DFT results

a-SnO2-ZnO-In2O3 (36.5 mol% ZnO and 17.6 mol% In2O3, balance SnO2)
functional: DFT (r2SCAN)
remark: a learned potential made the glass
dielectric constant κ (static): 15.596

Mg3ZnO4 (space group Pmmm, No. 47), V(O), site 2s at 0.5 0 0.24
functional: r²SCAN with HSE06 band edges
remark: further charges may be stable
free-to-bound emission linewidth at 300 K (electron capture in charge state +2): 0.66 eV

Mg3CoPt12 (space group P4/mmm, No. 123)
functional: DFT (r2SCAN)
maximum spin moment within an atomic sphere: 2.35 μ_B

TiFe2Ga (space group Fm-3m), neutral Fe vacancy, 32-atom cell, from the pure elements
functional: PET-OMat-S (machine-learned potential)
energy of formation: 0.99 eV

Ca2In3Sn (space group Cm)
functional: DFT (PBEsol)
lowest optical phonon frequency at Γ (imaginary shown as negative): 41.34 1/cm
λ: 0.583
electron mean free path at 300 K: 5.026 nm

CuGaIBr3 (space group P1, No. 1)
functional: r²SCAN+rVV10
average electron effective mass: 0.48 m_e

Ta8Mn (space group I4/mmm)
functional: DFT (r2SCAN)
unscreened free-carrier plasma energy ħω_p: 5.63 eV
lowest of the three principal unscreened plasma energies: 4.97 eV
energy of the lowest-lying plasmon: 21.41 eV
negative of the ratio of the real to the imaginary part of the permittivity at 633 nm: 0.32
solar absorptivity of the opaque material: 34 %
visible light transmission (VLT) through a 10 nm film: 29 %

NiSnP (space group F-43m)
functional: SOGGA11
remark: without LO-TO splitting
ω_max(Γ): 179 1/cm

rock-salt YS (space group Fm-3m)
functional: B3LYP
heat of formation: -2.17 eV atom⁻¹

MnIn (space group P6/mmm, No. 191), +1% uniaxial strain along [11-20]
functional: hybrid DFT (HSE06)
calculated Eg: 0.00 eV

hexagonal K3P(0001)/hexagonal MoTe2(0001) stack
functional: r²SCAN+rVV10
work of separation per unit area: 0.439 J/m²
shortest interatomic distance across the interface: 3.49 Å
interfacial dipole: -2.32 eV

MgSiO3 (space group R32, No. 155), at 6 GPa
functional: rigid-ion Morse (force field)
average volume per atom: 8.9 Å3/atom
lab value: MgSiO3 (Pbca) at ambient pressure: volume 10.42 Å³/atom (diffraction)

MgHfMoO6 (space group P4_2nm, No. 102), V(O), site 4c at 0.21 0.21 0.17
functional: r²SCAN with HSE06 band edges
remark: further charges may be stable
ZPL for capture of a valence-band hole (initial charge state +1): 2.20 eV
Franck-Condon shift dFC for capture of a hole by a center of charge +1: 0.88 eV
average vibrational quantum for hole capture by a center of charge +1: 80 meV
S (Huang–Rhys, lower bound) for h⁺ capture at q = +1: 11.1
classical hole capture barrier (q = +1): 0.49 eV
luminescence peak if a centre of charge +1 captures a hole radiatively: 1.31 eV

SrTiIrO6 (space group P312, No. 149)
functional: DFT (r2SCAN)
ΘCW: -183 K

Zr2H3S2 (space group R3m, No. 160)
functional: DFT (r2SCAN)
heat of formation: -1.09 eV atom⁻¹

CrFeCoPb (space group F-43m, No. 216)
functional: PBEsol+DMFT
largest persistent d-electron local moment in the paramagnet: 3.417 μ_B
largest unscreened (instantaneous) d-shell local moment: 3.689 μ_B

CrTaO4 (space group C2/m, No. 12)
functional: r²SCAN+U
energy above the convex hull: 16 meV atom⁻¹
mass per unit volume: 6.58 g/cc
formation energy per atom including spin-orbit coupling: -2.855 eV atom⁻¹

BaAg2BiSb (space group P4/nmm, No. 129)
functional: r²SCAN+rVV10
electric field gradient (EFG) Vzz at barium nuclei: 3.35 ×10²¹ V/m²
ηQ(Ba): 0.00
Ba quadrupolar coupling magnitude: 19.1 MHz
highest-frequency Ba NQR line: 9.56 MHz
electric field gradient (EFG) Vzz at bismuth nuclei: -61.1 ×10²¹ V/m²
ηQ(Bi): 0.00

LaMoO4 (space group I4_1/a, No. 88)
functional: r²SCAN+U
2p orbital population per O atom (occupied states): 4.8
band center ε_2p − E_VBM of occupied O states: -4.39 eV

Y2GaC (space group R-3m)
functional: DFT (PBEsol)
lowest optical phonon frequency at Γ (imaginary shown as negative): 96.70 1/cm

MnRh5Pd2 (space group I4/mmm, No. 139)
functional: DFT (r2SCAN)
Pd quadrupolar coupling magnitude: 12.0 MHz
highest-frequency Pd NQR line: 3.24 MHz

SrCaY2Te4 (space group P2/m)
functional: r²SCAN+rVV10
unscreened free-carrier plasma energy ħω_p: 3.93 eV
lowest of the three principal unscreened plasma energies: 3.22 eV
energy of the lowest-lying plasmon: 1.62 eV
transparency bandwidth above the plasmon resonance: 0.11 eV
solar absorptivity of the opaque material: 63 %
visible light transmission (VLT) through a 10 nm film: 82 %

Ag5F8 (space group C2/m, No. 12)
functional: DFT (r2SCAN)
μ_0M_s: 0.058 T
spin polarisation P(EF): -100 %

NbWMo2 (space group P4/mmm, No. 123)
functional: DFT (r2SCAN)
volume-normalised absorption cross-section of a small spherical particle in water over 400–700 nm: 11 μm²/μm³
volume-normalised absorption cross-section of a small spherical particle in water over 700–1350 nm: 3.9 μm²/μm³